[vdW-DF2] tetragonal Li₂B₄O₇ [I4₁cd, #110]: lattice constant a = 9.590 Å, lattice constant c = 10.748 Å [experiment: a = 9.477, c = 10.286 Å (tetragonal)]
[PBE0] orthorhombic TiOBr [Pmmn, #59]: lattice constant a = 3.515 Å, lattice constant b = 3.774 Å, lattice constant c = 9.477 Å [experiment: a = 3.485 Å (short in-plane axis, on the paper's own axes)]
[DFT-PBEsol] monoclinic Ca₃Ga₄Al₂ [C2/m, #12]: lattice constant a = 10.85 Å, lattice constant b = 4.392 Å, lattice constant c = 8.565 Å, density = 3.889 g/cm³, mean distance to the nearest neighbour = 2.736 Å, β of the conventional cell = 108.5 °
[DFT-HSE06] trigonal Hg₂Zn₄S₃Se₃ [P3m1, #156], -1% uniaxial deformation along [0001]: lattice constant a = 4.058 Å, lattice constant c = 19.68 Å, density = 5.891 g/cm³, mean distance to the nearest neighbour = 2.409 Å, shortest distance from Zn to its first shell of neighbours = 2.328 Å, longest distance from Zn to its first shell of neighbours = 2.478 Å
[r²SCAN0] titanite-type CaSi2O5 [C2/c]: lattice constant a = 6.318 Å, lattice constant b = 8.346 Å, lattice constant c = 6.528 Å, cell angle β = 113.36 degrees [experiment: a = 6.342 Å (single crystal, single-crystal X-ray diffraction at room pressure, on the paper's own axes)]
[DFT-r2SCAN] Mg3ZnO4 [R-3m]: lattice constant a = 2.983 Å, lattice constant c = 58.36 Å, density = 4.482 g/cm³, mean distance to the nearest neighbour = 2.100 Å
[DFT-r2SCAN] Ta5B2Ge [Fmmm]: lattice constant a = 8.834 Å, lattice constant b = 8.837 Å, lattice constant c = 11.61 Å
[DFT-PBEsol] Ba2AgSn2 [C2/m]: lattice constant a = 11.94 Å, lattice constant b = 5.063 Å, lattice constant c = 12.21 Å, density = 6.365 g/cm³, mean distance to the nearest neighbour = 3.139 Å, β of the conventional cell = 118.7 °
[DFT-r2SCAN] lonsdaleite Ge, Cu_Ge center, substitution level 1/48: lattice constant a = 3.978 Å, lattice constant c = 6.617 Å, mean distance from the doped site to its 4 nearest neighbours = 2.335 Å, change in volume per atom = -0.484 %
[DFT-r2SCAN] tetragonal BaSrMg₂Co₂Ga₄ [P4/mmm, #123]: lattice constant a = 4.661 Å, lattice constant c = 9.687 Å, density = 5.288 g/cm³, mean distance to the nearest neighbour = 2.542 Å, mean distance from Ba to its 12 nearest neighbours = 3.358 Å
[DFT-HSE06] ZnAl2O4 spinel [Fd-3m], Se substituting for Zn, 1 in 4: lattice constant a = 8.180 Å, mean distance from the doped site to its 4 nearest neighbours = 2.144 Å, change in volume per atom = 3.732 %
[DFT-PBEsol] cubic MnTiF₆ [Fm-3m, #225], -1.5% isotropic strain within the (111) plane: lattice constant a = 7.882 Å, density = 2.943 g/cm³, mean distance to the nearest neighbour = 1.898 Å, shortest distance from Mn to its first shell of neighbours = 2.068 Å, longest distance from Mn to its first shell of neighbours = 2.068 Å, strain normal to the (111) plane = 2.142 % [experiment: unstrained MnTiF6 (VF3 type, R-3c): density = 3.09 g/cm³ (powder, X-ray density)]
[DFT-r2SCAN] YVO4 [I41/amd]: lattice constant a = 7.130 Å, lattice constant c = 6.296 Å, density = 4.230 g/cm³, mean distance to the nearest neighbour = 1.809 Å, shortest distance from V to its first shell of neighbours = 1.711 Å, longest distance from V to its first shell of neighbours = 1.711 Å [experiment: a = 7.118, c = 6.289 Å (zircon type, single crystal), density = 4.22 g/cm³ (298 K)]
[DFT-r2SCAN] orthorhombic MoWCo₄Ni₂ [Cmmm, #65], +2.4% isotropic strain within the (010) plane: lattice constant a = 5.225 Å, lattice constant b = 6.797 Å, lattice constant c = 5.226 Å, density = 11.32 g/cm³, mean distance to the nearest neighbour = 2.510 Å, shortest distance from Mo to its first shell of neighbours = 2.510 Å
[DFT-HSE06] trigonal Te [P3₁21, #152]: lattice constant a = 4.670 Å, lattice constant c = 5.803 Å, density = 5.801 g/cm³, mean distance to the nearest neighbour = 2.794 Å, shortest distance from Te to its first shell of neighbours = 2.794 Å, longest distance from Te to its first shell of neighbours = 2.794 Å [experiment: a = 4.457, c = 5.926 Å (α (γSe type), 298 K), density = 6.24 g/cm³ (hexagonal-rhombohedral, metallic)]
[MS2] hexagonal Ni₂Mo₃O₈ [P6₃mc, #186]: lattice constant a = 5.722 Å, lattice constant c = 9.904 Å [experiment: a = 5.757, c = 9.88 Å (300 K, powder diffraction)]
[DFT-HSE06] Be2C [Fm-3m]: lattice constant a = 4.306 Å, density = 2.499 g/cm³, mean distance to the nearest neighbour = 1.865 Å, mean distance from Be to its 4 nearest neighbours = 1.865 Å [experiment: a = 4.33 Å (CaF2 type), density = 2.44 g/cm³ (given as specific gravity)]
[DFT-PBEsol] tetragonal Ce₂CoNiN [P4/mmm, #123]: lattice constant a = 4.839 Å, lattice constant c = 3.567 Å, density = 8.188 g/cm³, mean distance to the nearest neighbour = 2.282 Å
[r²SCAN+D3(BJ)] monoclinic CoPO₄ [C2/m, #12]: lattice constant a = 10.07 Å, lattice constant b = 2.673 Å, lattice constant c = 4.704 Å, density = 4.527 g/cm³, mean distance to the nearest neighbour = 1.731 Å, mean distance from P to its 6 nearest neighbours = 1.735 Å
[HSEsol] CrC6O6 [Pnma]: lattice constant a = 12.322 Å, lattice constant b = 11.382 Å, lattice constant c = 6.572 Å [experiment: a = 11.769, b = 11.092, c = 6.332 Å (diffraction, on the paper's own axes)]
[DFT-PBEsol] tetragonal Pt₃Ni₄Cu [I4/mmm, #139], pressure: 15 GPa: lattice constant a = 3.680 Å, lattice constant c = 13.82 Å, density = 15.68 g/cm³, mean distance to the nearest neighbour = 2.508 Å
[DFT-PBEsol] rhombohedral CaCrF₆ [R-3, #148] (remark: doubtful): lattice constant a = 5.577 Å [experiment: a = 5.336, c = 14.153 Å]
[revPBE+D3] half-Heusler TiPtSn [F-43m, #216]: lattice constant a = 6.132 Å [experiment: a = 6.16 Å (diffraction)]
[DFT-r2SCAN] cubic Nb₃Au [Pm-3n, #223], -3% isotropic strain within the (111) plane: lattice constant a = 5.183 Å, density = 11.38 g/cm³, mean distance to the nearest neighbour = 2.662 Å, shortest distance from Nb to its first shell of neighbours = 2.593 Å, longest distance from Nb to its first shell of neighbours = 3.322 Å, strain normal to the (111) plane = 4.069 % [experiment: unstrained Nb3Au (Pm-3n): a = 5.215 Å (diffraction)]